rhombohedral CsLa₂Te₃ (space group R3m, No. 160) was studied in DFT (r2SCAN), where its energy above competing phases equals 20 meV/atom and its states at Fermi level equals 0.36 per eV per atom.
Within hybrid DFT (HSE06), monoclinic GaTaO₄ (space group C2/m, No. 12) is found to have a calculated least direct gap of 6.14 eV.
trigonal KSc(SO₄)₂ (space group P3̄, No. 147) was studied in DFT (r2SCAN), where its volume equals 14.3 Å³/atom.
orthorhombic Zr₂I₃Br (space group Pmn2₁, No. 31) was studied in r2SCAN+rVV10, where its net moment equals 0.00 μB/atom.
Within hybrid DFT (HSE06), rhombohedral RbLa₃O₅ (space group R3m, No. 160) is found to have a calculated least direct gap of 4.66 eV.
Within DFT (r2SCAN), orthorhombic Cu₂ZnGa₂S₅ (space group C222₁, No. 20) is found to have a net moment of 0.00 μB/atom.
epsilon-HfH₂ (space group I4/mmm, No. 139) was studied in DFT (r2SCAN), where its volume equals 8.7 Å³/atom. When it is measured, the volume is 8.77 Å³/atom (diffraction).
hexagonal KCuSe (space group P6₃/mmc, No. 194) was studied in DFT (r2SCAN), where its calculated least direct gap equals 0.61 eV.
trigonal Li₂BeO₂ (space group P3̄m1, No. 164) was studied in DFT (r2SCAN), where its density equals 2.62 g/cm³, its energy above competing phases equals 388 meV/atom and its cohesive energy equals 4.53 eV/atom.
monoclinic Ag₂TiO₃ (space group C2/m, No. 12) was studied in hybrid DFT (HSE06), where its calculated band gap equals 2.40 eV.
calcite-type ScBO₃ was studied in DFT (r2SCAN), where its density equals 3.44 g/cm³, its energy above competing phases equals -18 meV/atom and its cohesive energy equals 7.02 eV/atom. When ScBO3 (R-3c) is measured, the density is 3.45 g/cm³ (calcite type).
monoclinic Cs₂AuCuO₂ (space group C2/m, No. 12) was studied in DFT (PBEsol), where its lowest optical phonon at the zone centre (negative if imaginary) equals 30.59 cm⁻¹.